Crystal	Space group	Method	Bulk elastic modulus [GPa]	observed
fluorite-type strontium fluoride	-	DFT-r2SCAN	74	bulk modulus 74 GPa
rhombohedral CaMgSe2	No. 160	PET-MAD-S 1.6 (machine-learned potential)	54	-
MnP-type nickel monosilicide	No. 62	DFT-PBEsol	185	bulk modulus 165 GPa (powder, 300 K, synchrotron X-ray diffraction in a diamond anvil cell)
tetragonal Ni6SiSb	No. 123	MACE-MPA-0 (machine-learned potential)	182	-